First-principles data

* TaNiGe (space group P4/nmm): r2SCAN energy above the convex hull 52 meV/atom, atomisation energy per atom 5.89 eV/atom, N(E_F) 0.46 per eV per atom, Sommerfeld constant without mass enhancement 3.24 mJ/(mol K²), calculated density 12.26 g/cm3, spin-orbit-corrected formation energy per atom -0.400 eV/atom
* Co₄Al₃Ge (space group P4/mmm): PBEsol+DMFT γ_el 22.312 mJ/(mol K²)
* SrCeI4 (space group C2/c): r²SCAN+U constant-volume heat capacity (Cv, 50 K) 99.6 J/(mol K), constant-volume heat capacity (Cv, 100 K) 133.8 J/(mol K), constant-volume heat capacity (Cv, 200 K) 145.2 J/(mol K), constant-volume heat capacity (Cv, 298 K) 147.6 J/(mol K), constant-volume heat capacity (Cv, 600 K) 149.4 J/(mol K), constant-volume heat capacity (Cv, 1000 K) 149.4 J/(mol K)
* Ca₄Ag₂ZnIn (space group R3̄m): r2SCAN energy above the convex hull 43 meV/atom, atomisation energy per atom 2.58 eV/atom, N(E_F) 0.49 per eV per atom, Sommerfeld constant without mass enhancement 9.20 mJ/(mol K²), calculated density 4.49 g/cm3
* C₁₄H₁₂CdN₈S₂ (space group P1̄): r²SCAN+rVV10 lattice vibrational entropy at 50 K 70 J/(mol K), lattice vibrational entropy at 100 K 178 J/(mol K), lattice vibrational entropy at 200 K 352 J/(mol K), lattice vibrational entropy at 298 K 492 J/(mol K), lattice vibrational entropy at 600 K 844 J/(mol K), lattice vibrational entropy at 1000 K 1188 J/(mol K)
* SrNbIr (space group P4/nmm): PBEsol+DMFT γ_el 5.679 mJ/(mol K²)
* Hf₄AuGaN₂ (space group P6̄m2): r2SCAN energy above the convex hull 65 meV/atom, atomisation energy per atom 6.36 eV/atom, N(E_F) 0.31 per eV per atom, Sommerfeld constant without mass enhancement 5.92 mJ/(mol K²), calculated density 13.4 g/cm3, spin-orbit-corrected formation energy per atom -1.211 eV/atom
* Sc2HfAs3 (space group I4/mmm): r2SCAN energy above the convex hull 9 meV/atom, atomisation energy per atom 5.29 eV/atom, N(E_F) 0.25 per eV per atom, Sommerfeld constant without mass enhancement 3.60 mJ/(mol K²), calculated density 6.78 g/cm3, spin-orbit-corrected formation energy per atom -1.453 eV/atom
* NbMo₂ (space group P3̄m1), (101̄0) surface, 11.6 Å film: PBEsol+DMFT γ_el 5.922 mJ/(mol K²)
* Sc₆Co₂Ni (space group Immm): r2SCAN energy above the convex hull 59 meV/atom, atomisation energy per atom 4.44 eV/atom, N(E_F) 0.74 per eV per atom, Sommerfeld constant without mass enhancement 15.57 mJ/(mol K²), calculated density 4.43 g/cm3
* Ni₂FePdO₆ (space group R3): r2SCAN energy above the convex hull 40 meV/atom, atomisation energy per atom 4.56 eV/atom, N(E_F) 0.57 per eV per atom, Sommerfeld constant without mass enhancement 13.5 mJ/(mol K²), calculated density 6.34 g/cm3
* CuAl₄ (space group I4/mmm): PBEsol lowest optical phonon frequency at Γ (imaginary shown as negative) 84.98 cm⁻¹, orientation-averaged linear thermal expansion coefficient α_L(300 K) 17.99 ppm/K, overall Grueneisen parameter (T = 300 K) 2.034, constant-pressure heat capacity at 300 K 119.20 J/(mol K), third-law entropy at 298.15 K 140.80 J/(mol K)
* MnFeCoSi (space group F-43m): r2SCAN constant-volume heat capacity (Cv, 50 K) 6.8 J/(mol K), constant-volume heat capacity (Cv, 100 K) 36.8 J/(mol K), constant-volume heat capacity (Cv, 200 K) 74.4 J/(mol K), constant-volume heat capacity (Cv, 298 K) 86.8 J/(mol K), constant-volume heat capacity (Cv, 600 K) 96.4 J/(mol K), constant-volume heat capacity (Cv, 1000 K) 98.4 J/(mol K)
* Ni5Al2Ge (space group I4/mmm): r2SCAN energy above the convex hull 61 meV/atom, atomisation energy per atom 4.69 eV/atom, N(E_F) 0.49 per eV per atom, Sommerfeld constant without mass enhancement 9.20 mJ/(mol K²), calculated density 7.63 g/cm3
* CoPtGa₂ (space group P4/mmm): r2SCAN energy above the convex hull 119 meV/atom, atomisation energy per atom 4.37 eV/atom, N(E_F) 0.33 per eV per atom, Sommerfeld constant without mass enhancement 3.12 mJ/(mol K²), calculated density 12.3 g/cm3, spin-orbit-corrected formation energy per atom -0.335 eV/atom
* Ca₂AlSi₂ (space group Immm): r2SCAN energy above the convex hull 74 meV/atom, atomisation energy per atom 3.86 eV/atom, N(E_F) 0.36 per eV per atom, Sommerfeld constant without mass enhancement 4.20 mJ/(mol K²), calculated density 2.50 g/cm3
* Ba₃BiO (space group Pm3̄m): a learned potential, harmonic, at constant volume, without any electrons' part, on a structure that the potential relaxed and DFT didn't harmonic heat capacity at 298 K by a learned potential 121.0 J/(mol K)
* Ca₂InAlSe₅ (space group Cmc2₁): r²SCAN+rVV10 lattice vibrational entropy at 50 K 44.1 J/(mol K), lattice vibrational entropy at 100 K 126.9 J/(mol K), lattice vibrational entropy at 200 K 250.2 J/(mol K), lattice vibrational entropy at 298 K 333.0 J/(mol K), lattice vibrational entropy at 600 K 485.1 J/(mol K), lattice vibrational entropy at 1000 K 598.5 J/(mol K)
* Ti₄Ni₃PtGe₄ (space group P4̄3m): PBEsol orientation-averaged linear thermal expansion coefficient α_L(300 K) 7.772 ppm/K, overall Grueneisen parameter (T = 300 K) 1.526, constant-pressure heat capacity at 300 K 275.4 J/(mol K), third-law entropy at 298.15 K 322.6 J/(mol K)
* CsCl-type CoSi, -0.5% uniaxial strain along [001]: PBEsol+DMFT γ_el 6.598 mJ/(mol K²) [measured: CoSi (P213): Sommerfeld coefficient = 1 mJ/(mol K²) (at a low temperature, from the heat capacity, on a single crystal)]
* Rh5Ni3 (space group Cmmm), on the lattice of Cu5Ni3: PBEsol+DMFT γ_el 50.040 mJ/(mol K²)
* TiPd₆Au (space group P4/mmm): r2SCAN energy above the convex hull 5 meV/atom, atomisation energy per atom 4.48 eV/atom, N(E_F) 0.66 per eV per atom, Sommerfeld constant without mass enhancement 12.48 mJ/(mol K²), calculated density 12.09 g/cm3, spin-orbit-corrected formation energy per atom -0.394 eV/atom
* LiVIrAl (space group F4̄3m), on the lattice of LiTaIrAl: PBEsol+DMFT γ_el 0.520 mJ/(mol K²)
* ordered Sr₄Sb₀.₅As₂.₅ (space group I4̄): r²SCAN+rVV10 energy above the convex hull 50 meV/atom, atomisation energy per atom 3.70 eV/atom, N(E_F) 0.83 per eV per atom, Sommerfeld constant without mass enhancement 13.72 mJ/(mol K²), calculated density 4.63 g/cm3, spin-orbit-corrected formation energy per atom -1.302 eV/atom